Computed values

Q: What does DFT (r2SCAN) give for orthorhombic KFeTiS₃ [Cmcm]?
A: The average spin moment per Fe atom including induced moments is 3 μB.

Q: What does hybrid DFT (HSE06) give for rhombohedral Sr₂AuP [R3m]?
A: The theoretical minimum vertical band gap is 1.052 eV.

Task: estimate the r²SCAN+rVV10 result for monoclinic CsHf₂Br₉ [P2/c].
Answer: average volume of cesium atoms by Bader partitioning 38.6 Å3, average volume of hafnium atoms by Bader partitioning 12.6 Å3 and average volume of bromine atoms by Bader partitioning 36.9 Å3

Q: What does r²SCAN+U give for NiTe2O5 [Pnma]?
A: The K0 is 57 GPa.

Task: estimate the DFT (r2SCAN) result for tetragonal LaNi₂Ge₂ [I4/mmm].
Answer: ΔEf -0.70 eV atom⁻¹

Task: estimate the rev-vdW-DF2 result for orthorhombic cobalt ferrite (CoFe₂O₄) [Imma] (remark: in the model cell's axes, which needn't be the real crystal's).
Answer: elastic stiffness coefficient c11 274 GPa, elastic stiffness coefficient c12 127 GPa, elastic stiffness coefficient c13 141 GPa, elastic stiffness coefficient c33 236 GPa, elastic stiffness coefficient c44 59.0 GPa and elastic stiffness coefficient c66 49.6 GPa

Task: estimate the r²SCAN+U result for bixbyite-type chromia.
Answer: average volume per atom 10.0 Å^3/atom
When Cr2O3 (R-3c) is measured, the volume is 9.64 Å³/atom (298 K, diffraction).

Q: What does r²SCAN+rVV10 give for triclinic BaCu₂SnSeS₃ [P1]?
A: The stiffness matrix element C11 is 77.6 GPa, the stiffness matrix element C12 is 29.4 GPa, the stiffness matrix element C13 is 34.9 GPa, the stiffness matrix element C22 is 50.6 GPa, the stiffness matrix element C23 is 25.4 GPa and the stiffness matrix element C33 is 96.4 GPa.